compound & space group & system & functional & remark & result & experiment \\
\hline
Co$_{2}$CaB$_{2}$ & I4/mmm & pH: 7 & a Pourbaix diagram (r2SCAN, with tabulated energies of ions and oxides) & - & driving force to decompose in water at pH 7 and 1.23 V 4.99 eV per atom; share of its atoms other than O and H that dissolve or leave as gas at pH 7 and 1.23 V 60 %; volume of the solids with oxygen that it turns into at pH 7 and 1.23 V, over its own 1.0 & - \\
SbPoI & R3m & - & HSE06+D3 & - & theoretical band gap 0.45 eV & - \\
RuVAs & P-62m & - & r²SCAN & - & formation energy -0.43 eV/atom & - \\
MoWN & I-4m2 & - & GGA-PBEsol & - & density 13.74 g/cm³; mean distance to the nearest neighbour 2.086 Å; lattice constant a 4.228 Å; lattice constant c 7.943 Å; mean distance from the W site to its 3 nearest neighbours 2.100 Å & - \\
Li4MgN2 & R-3m & - & HSE06 & - & theoretical least direct gap 3.22 eV & - \\
ZnRbSb$_{2}$ & P2$_{1}$/c & - & r²SCAN & - & magnetic moment 0.00 μB/atom & - \\
3C-SiC & F-43m & In substituting for Si ($\mathrm{In_{Si}}$), substitution level 1/16 & PET-OMat-S (machine-learned potential) & - & substitution energy 3.96 eV & - \\
wurtzite AlN & P6$_{3}$mc & uniaxial strain ε = +1.5% along [11-20] & MEAM (force field) & - & volume 10.5 Å³/atom & unstrained AlN (P63mc): volume 10.43 Å³/atom (diffraction) \\
ordered Hf$_{1.5}$Ti$_{0.5}$NCl$_{2}$ & P3m1 & - & r2SCAN+rVV10 & - & volume 16.8 Å³/atom & - \\
Al$_{3}$AsSb$_{2}$ & P3m1 & sheared by +1.5% between the [0001] and [1-100] axes & r2SCAN+rVV10 & - & energy relative to the unstrained cell 0.596 meV/atom; shear stress 0.470 GPa & - \\
MnHAsO$_{3}$ & C2/m & - & r2SCAN+U & - & formation energy -1.50 eV/atom & - \\
InYLi$_{2}$O$_{4}$ & I-4m2 & - & r²SCAN & - & electronic permittivity by r2SCAN 3.79 & - \\
LiNb2O5 & Cc & - & r²SCAN & - & density 4.96 g/cm³; cohesive energy 6.30 eV/atom; states at Fermi level 0.037 per eV per atom & - \\
GaP–AlP alloy (40% AlP) doped with Be to 10^18.3 cm⁻³, grown at 1000 °C, anion share 0.5 and a hydrogen partial pressure of 10^−1 bar, with a post-growth anneal at 550 °C & - & - & HSE (33% exact exchange) defect energies in mass action & - & log10 of the holes per cm³ 18.12; log10 of the compensating charge per cm³ 15.86 & - \\
rock-salt ZrN & Fm-3m & under 10 GPa pressure & GGA-PBEsol & - & volume 11.4 Å³/atom & ZrN (Fm-3m) at ambient pressure: volume 11.99 Å³/atom (diffraction) \\
HfLi$_{2}$Br$_{6}$ & P-31m & - & r2SCAN+rVV10 & - & density 4.68 g/cm³; energy above competing phases -30 meV/atom; cohesive energy 3.76 eV/atom & - \\
NiMgO$_{2}$ & R-3m & - & r²SCAN & - & theoretical band gap 2.58 eV & - \\
MoW$_{2}$O$_{2}$Br$_{11}$ & P1 & - & r2SCAN+rVV10 & - & volume 29.7 Å³/atom & - \\
Co$_{2}$Li$_{5}$F$_{12}$ & C2 & - & r2SCAN0 & - & band gap by r2SCAN0 4.74 eV & - \\
FeNa$_{4}$O$_{4}$ & C2/c & - & r2SCAN+U & - & formation energy -1.57 eV/atom & - \\
δ-TaON & - & - & HSE06+D3 & - & theoretical least direct gap 3.06 eV; density 9.13 g/cm³; energy above competing phases 135 meV/atom & TaON (C2/m): smallest direct gap 2.59 eV (powder, optical) \\
HgF2 & Fm-3m & - & LDA & without LO-TO splitting & highest zone-center phonon 244 cm-1 & - \\
AlLiSiO$_{4}$ & Pna2$_{1}$ & - & HSE06 & - & theoretical least direct gap 7.11 eV; density 2.57 g/cm³; energy above competing phases 32 meV/atom & AlLiSiO4 (α-eucryptite): density 2.63 g/cm³ (natural mineral, specific gravity) \\
NaAsSe$_{2}$ & Cc & - & r²SCAN & - & volume 26.8 Å³/atom & NaAsSe2 (Pc): volume 25.47 Å³/atom (100 K, diffraction) \\